r²SCAN+D4 run on trigonal trimagnesium diantimonide (Mg₃Sb₂) (P3̄m1) finished: calculated energy band gap = 0.51 eV; vs measured: band gap = 0.82 eV (α, 298 K)
HSE06@PBE run on BeCdSSe (P3m1) finished: calculated energy band gap = 1.97 eV
DFT-PBE run on PbB2O3F2 (P31m) finished: calculated energy band gap = 5.12 eV
DFT-HSE06 run on orthorhombic AgRbBr₂ (Cmcm) finished: calculated energy band gap = 3.18 eV
mBJ run on ZnSiN2 (P3m1) finished: calculated energy band gap = 1.37 eV
DFT-PBEsol run on monoclinic Rb₃(OH)₃·2H₂O (Pm) finished: calculated energy band gap = 3.84 eV
GW (G₀W₀@r²SCAN) run on hexagonal SnKAs (P6₃mc), start: r²SCAN finished: calculated energy band gap = 1.15 eV; vs measured: band gap = 0.65 eV (powder, diffuse reflectance)
DFT-HSE06 run on zinc-blende ZnS (F4̄3m) finished: calculated energy band gap = 3.37 eV; vs measured: band gap = 3.68 eV (cubic, 298 K)